Calculated properties

Crystal  Symmetry  System  experimental value  Theory  Theoretical energy gap [eV]
KVH2Cl8  P-1  -  -  r²SCAN+rVV10  1.1
Sb5Se5S2  C2/m  (100)-oriented surface, 13.1 Å film  -  DFT (LDA)  0.0
NbAu2  Immm  -  -  DFT-HSE06  0.0
ZrVCr  Imma  -  -  DFT-r2SCAN  0.0
TiCrP  P-62m  +2.4% biaxial strain in the (0001) plane, other dimensions held  -  HSEsol  0.0
LiBaB9O15  R-3c  -  -  HSEsol  7.4
SrRhAs  P213  -  -  PBEsol+DMFT  0.0
Cu2P8Se3I2  Pbcm  -  -  DFT-HSE06  2.2
CsBiSe2  R-3m  -  -  DD-r²SCANH with spin-orbit coupling  1.4
V3N2  R-3c  -  -  DFT-r2SCAN  0.0
Ti2PtAl3  P63/mmc  +1% biaxial strain in the (0001) plane  -  DFT-PBEsol  0.0
FeRhPd2  P4/mmm  on the lattice of FeRhNi2  -  v2-sregTM  0.0
NaSrCmWO6  F-43m  -  -  DFT-HSE06  4.1
V2Fe  P-3m1  at 7.5 GPa  -  DFT-HSE06  0.0
SbAsTe3  C2/m  -  -  DFT-HSE06  0.5
Sr3GeO  Pnma  at 2 GPa  -  MN12-SX  0.7
Ag2Cr2O7  C2/m  -  -  DFT-HSE06  2.0
K3Na(NO3)2  P-3m1  -  -  DFT-HSE06  3.0
Gd2Ge2O7  P41212  -  -  DFT-HSE06  5.7
KLi2AsSe4  I-42m  -  -  r²SCAN+rVV10  1.2
Ag2CdSiTe4  I-42m  -  -  DFT-HSE06  1.1
TaVMo2  C2/m  -  -  DFT-PBEsol  0.0
HgBeSe2  I-42d  -  -  DFT-HSE06  1.9
YAlO3  Pnma  -  -  GW (G0W0 from r²SCAN)  8.4
Sr2V3O9  Cc  -  -  r²SCAN+U  1.6
Ra2CrF6  Cmce  -  -  DFT-HSE06  3.7
infinite-layer SrCuO2  P4/mmm  +2.25% uniaxial strain along [100], other dimensions held  unstrained SrCuO2 (Cmcm): band gap 1.42 eV (single crystal, 300 K, polarized absorption)  DFT-HSE06  0.0
Cs2CdSn3Se8  P212121  on the r2SCAN+rVV10 structure  band gap 2.16 eV (orthorhombic)  r²SCANh  2.1
FeCoPtNi5  Pmm2  -  -  DFT-PBEsol  0.0
RbBiF6  P42/mcm  -  -  DFT-HSE06  5.5
Sr(OH)2  Pnma  -  -  GW (G0W0 from r²SCAN)  7.3
Mg2InVN4  Pmn21  -  -  DFT-r2SCAN  2.7